Computed values

compound & space group & system & functional & remark & result & experimental value \\
\hline
amorphous Ni68Si27W5 & - & - & r²SCAN & a learned potential made the glass; some cells are partly ordered; this method failed its lab check & total thermal conductivity κ$_{tot}$ at 100 K 2.30 W m⁻¹ K⁻¹; total thermal conductivity κ$_{tot}$ at 150 K 3.30 W m⁻¹ K⁻¹; total thermal conductivity κ$_{tot}$ at 200 K 4.23 W m⁻¹ K⁻¹; total thermal conductivity κ$_{tot}$ at 250 K 5.14 W m⁻¹ K⁻¹; total thermal conductivity κ$_{tot}$ at 400 K 7.84 W m⁻¹ K⁻¹; total thermal conductivity κ$_{tot}$ at 500 K 9.65 W m⁻¹ K⁻¹ & - \\
MoCu$_{3}$ intermetallic & No. 194 & - & GGA-PBEsol & - & heat of formation 0.34 eV atom⁻¹ & - \\
strontium tantalum oxide Sr$_{4}$Ta$_{2}$O$_{9}$ & No. 165 & - & r²SCAN & - & mass per unit volume 6.21 g/cm^3; energy above the convex hull of competing phases 42 meV atom⁻¹; cohesion energy 6.46 eV atom⁻¹ & - \\
Ba$_{2}$Pd$_{6}$GeAs & No. 166 & (11$\bar{2}$0) slab, 13.3 Å film & SevenNet-0 (machine-learned potential) & - & surface energy 0.82 J m-2 & - \\
zircon-type LuPO4 & I41/amd & - & r²SCAN & - & shortest P–O bond length 1.54 angstrom; shortest Lu–O bond length 2.26 angstrom & - \\
Pt$_{2}$AgSn intermetallic & No. 123 & - & r²SCAN & - & V$_{zz}$ at the Ag nucleus -9.04 ×10²¹ V/m²; EFG asymmetry parameter η at the Ag site 0.00; V$_{zz}$ at the Sn nucleus -5.74 ×10²¹ V/m²; EFG asymmetry parameter η at the Sn site 0.00 & - \\
film of Cu(111) on TiSi$_{2}$(010) (C54 type) & - & - & r²SCAN+rVV10 & - & interfacial distance 1.69 angstrom & - \\
strontium calcium tin oxide Sr$_{2}$CaSnO & No. 123 & - & GGA-PBEsol & - & minimum optical phonon frequency ω$_{min}$ at the Γ point (imaginary modes negative) 83.14 cm^-1 & - \\
orthorhombic silicon diarsenide & No. 55 & p-type conduction & r²SCAN + spin-orbit coupling & The undoped crystal's own electrons and holes change the coefficient by 10 μV/K or more up to 10¹⁸ per cm³ at 900 K, and the second set's often at heavier doping and lower temperature too. Those values hang on the gap, and on giving electrons and holes the same relaxation time. r2SCAN usually makes a gap too narrow. HSE06 gives these bands a gap of 1.50 eV & Seebeck coefficient α for a doping density of 1e+18/cm³ at 600 K 551 μV K⁻¹; Seebeck coefficient α for a doping density of 1e+19/cm³ at 600 K 356 μV K⁻¹; Seebeck coefficient α for a doping density of 1e+20/cm³ at 600 K 184 μV K⁻¹; Seebeck coefficient α for a doping density of 1e+21/cm³ at 600 K 61 μV K⁻¹ & - \\
Ba1 N2 Ti1 & P4/nmm & - & r²SCAN shifted to the HSE06 gap & - & n$_{o}$(589 nm) 3.05; index of refraction for c-polarized light (589 nm) 2.91 & - \\
Se-As-Sb glass (23 at.% As and 23 at.% Sb, balance Se) & - & - & r²SCAN+rVV10 & a learned potential made the glass; this method failed its lab check; its conductivities tend to be low & κ$_{AF}$(300 K) 0.159 W m⁻¹ K⁻¹; thermal diffusivity (300 K) 0.118 mm²/s & - \\
La4Al6O15 & C2/c & - & an estimate of Ce³⁺'s light (PBEsol ΔSCF and a learned potential's force constants, scaled to measurement) & - & predicted energy of the 5d–4f luminescence of Ce³⁺ 3.51 eV & - \\
MgGeN$_{2}$(100) [Pna2$_{1}$]/RbNdS$_{2}$(10$\bar{1}$1) [R$\bar{3}$m] junction & - & - & r²SCAN+rVV10 & - & work of separation W$_{sep}$ 1.06 J m-2; shortest interatomic distance across the interface 2.30 angstrom; interfacial dipole shift 0.70 eV & - \\
La$_{2}$Hf$_{2}$O$_{7}$ glass & - & W$_{Hf}$, mean over sites, Fermi level at the valence band's top, against bcc W and hcp Hf & r²SCAN & the same calculation in HSE06 failed its lab check; a learned potential made the glass & E$_{f}$ (q = +2) 0.58 eV; E$_{f}$ (q = +1) 3.03 eV; E$_{f}$ (q = 0) 5.99 eV; E$_{f}$ (q = -1) 9.44 eV & - \\
Na$_{2}$BaSiO$_{4}$ & No. 121 & - & diffusion Monte Carlo on cohesion (with LDA's fixed nodes, against r²SCAN) & - & diffusion Monte Carlo correction to the cohesive energy 0.00 eV atom⁻¹ & - \\
Ti$_{4}$Co$_{5}$Ni intermetallic & No. 123 & - & r²SCAN & - & Im ε$_{inter}$ at ħω = 3 eV 27; Im ε$_{inter}$ at ħω = 5 eV 9.5 & - \\
stannite-type CuZn$_{2}$GaSe$_{4}$ & - & - & r²SCAN & signs depend on the cell's orientation & Pockels coefficient r$_{63}$ -2.61 pm/V; Pockels coefficient r$_{41}$ -2.51 pm/V & - \\
orthorhombic barium iodide & - & - & PBE0 & - & cell volume per atom 43.3 Å3/atom & volume = 42.18 Å³/atom (diffraction) \\
CaBiO3 & R-3 & - & r²SCAN & - & shear modulus G 44.5 GPa; modulus of elasticity 116 GPa; ν 0.31; mass per unit volume 6.54 g/cm^3; bulk modulus B 94.9 GPa; universal anisotropy factor A$_{U}$ 0.28 & - \\
In$_{2}$Si$_{2}$O$_{7}$(110) [C2/m]/ZrO$_{2}$(110) [P2$_{1}$/c] junction & - & - & r²SCAN+rVV10 & - & work of separation W$_{sep}$ 1.82 J m-2; shortest interatomic distance across the interface 2.09 angstrom; interfacial dipole shift 1.13 eV & - \\
ytterbium(II) chloride & No. 61 & - & r²SCAN & - & elastic stiffness constant C$_{44}$ 21.7 GPa; elastic stiffness constant C$_{55}$ 16.9 GPa; elastic stiffness constant C$_{66}$ 15.6 GPa & - \\
MoIrSi & Imma & - & GGA-PBEsol & - & minimum optical phonon frequency ω$_{min}$ at the Γ point (imaginary modes negative) 77.56 cm^-1 & - \\
palladium telluride Pd$_{3}$Te & No. 82 & - & r²SCAN & - & shear modulus G 11.5 GPa; modulus of elasticity 33.7 GPa; ν 0.46; mass per unit volume 10.7 g/cm^3; bulk modulus B 135 GPa; universal anisotropy factor A$_{U}$ 1.1 & - \\
Pt$_{5}$Se$_{4}$(001) [P2$_{1}$/c]/ZrGeO$_{4}$(001) [I4$_{1}$/a] Schottky contact & - & - & r²SCAN+rVV10 with HSE06 band edges & this method failed a lab check: a barrier's change between two metals on one substrate & n-type SBH 2.25 eV; p-type SBH 3.57 eV & - \\